Simulation summary

## Zn₂In(BO₃)I₂ (R3)
HSE06 results
calculated energy gap: 3.61 eV

## 2H-SnS2 (P-3m1), -1.5% biaxial strain in the (0001) plane
B3LYP results
calculated lowest direct bandgap: 3.100 eV
experimental value: unstrained SnS2 (P-3m1): smallest direct gap = 2.88 eV (optical measurement)

## w-boron nitride, +1.6% biaxial strain in the (11-20) plane
PBEsol on HSE06 bands + SOC results
orientation-averaged electron mobility at room temperature: 1759 cm²/(V s)
average electron mobility in the strained plane at room temperature: 1730 cm²/(V s)
out-of-plane component of the electron mobility μn under in-plane strain (300 K): 1818 cm²/(V s)
directionally averaged hole mobility at room temperature: 567.1 cm²/(V s)
mean mobility of holes parallel to the strained plane at room temperature: 323.2 cm²/(V s)
μh (300 K, perpendicular to the strained plane): 1055 cm²/(V s)
experimental value: BN (zincblende, F-43m): electron mobility = 200 cm²/(V s) (n-type, highest achieved, donor density 6e16 cm-3); unstrained BN (cubic, F-43m): hole mobility = 500 cm²/(V s) (300 K)

## NaCaPtH₆ (F4̄3m)
r²SCAN with the coupling to phonons results
r2SCAN Sommerfeld coefficient: 3.98 mJ/(mol K²)

## rutile CrO2 (P42/mnm), double counting: following, kelvin: 600
PBEsol+DMFT at 600 K results
share of the density of states projected onto magnetic ions at the poorer gap edge in dynamical mean-field theory (0 if there is no gap or a wide band sets it): 0.0 %
DMFT lasting moment m averaged over the Cr sites: 1.9 μB

## Mn2MoCl7 (P1)
r²SCAN+rVV10 results
max. atomic moment: 4.41 μB
FM stabilisation energy against the most favourable competing order: -30 meV per magnetic atom

## CaFeO₃ (calcium ferrate(IV)) (R3), double counting: following, kelvin: 600
PBEsol+DMFT at 600 K, paramagnetic results
paramagnetic DMFT band gap: 1.5 eV
largest long-lived local moment of the paramagnet along a single axis from dynamical mean-field theory: 4.6 μB
maximum DMFT instantaneous local moment √⟨m_z²⟩: 4.64 μB

## Rb₂HgF₄ (I4/mmm)
HSE06 results
calculated energy gap: 3.62 eV

## hexagonal sodium antimonide (P6₃/mmc)
r²SCAN, of the electrons alone, at long wavelengths results
real part of the refractive index: 2.671
birefringence magnitude: 0.030

## OsAl2 (I4/mmm), gap: HSE06, wavelength: 589, thickness: 500
r²SCAN with independent particles and HSE06's gap, where absorption reaches 1 per μm results
remark: by direct transitions alone, 1.12 eV above the indirect gap
photon energy at which the absorption coefficient reaches 1 μm⁻¹: 2.11 eV

## zincblende silver iodide, started as I-4m2
HSE06@PBE results
calculated energy gap: 2.41 eV
experimental value: band gap = 2.92 eV (zincblende, 80 K, direct, transmission)

## TiFe₂SiB (Cmcm)
r²SCAN results
max. atomic moment: 1.88 μB
magnetization: 0.81 T
absolute value of the spin polarization at EF: 8 %
FM stabilisation energy against the most favourable competing order: 14 meV per magnetic atom

## B₄As₃N (P4̄3m)
r²SCAN results
directional harmonic mean hole mass ⟨1/mh*⟩⁻¹: 0.240 mₑ
energy of mixing ΔE_mix (reference states: BN and BAs, both in space group F4̄3m): 481.5 meV per atom

## CdSe (cadmium selenide) (P6₃/mmc)
PBE+D3 results
DOS near EF (about ±0.2 eV): 0.022 states/eV per atom
ΔE relative to the ZB phase: 131.5 meV per atom

## CsMoI₄ (C2/m)
r²SCAN+rVV10 results
magnetization M: 0.00 μB/atom

## cristobalite-type BPO4 (I-4)
r²SCAN results
ε_elec from r2SCAN: 2.49
experimental value: electronic permittivity = 2.7 (tetragonal I-4, single crystal, in the basal plane, 300 K, FTIR reflectivity)